Within r2SCAN+rVV10, Th4GeTe4 (space group C2/m) is found to have a R at λ = 450 nm of 31 %, a R at λ = 550 nm of 26 %, a R at λ = 633 nm of 23 % and a R at λ = 650 nm of 21 %.
As measured, unstrained SnO (P4/nmm) has a volume of 17.46 Å³/atom (diffraction). SnO (space group Pca21) (+3% uniaxial strain along [100]) was studied in r2SCAN+rVV10, where its V/N equals 19.5 Å3/atom.
the Zr-Al compound ZrAl (space group Pbam) was studied in r2SCAN meta-GGA, where its total magnetic moment per atom equals 0.00 μB per atom.
Within r2SCAN meta-GGA, the Sr-Sc-Au-Sn compound Sr2ScAu3Sn4 (space group P-4m2) is found to have a volume-specific absorption cross-section σ_abs/V of a small sphere in H₂O (400–700 nm) of 18 μm²/μm³ and a volume-specific absorption cross-section σ_abs/V of a small sphere in H₂O (700–1350 nm) of 6.3 μm²/μm³.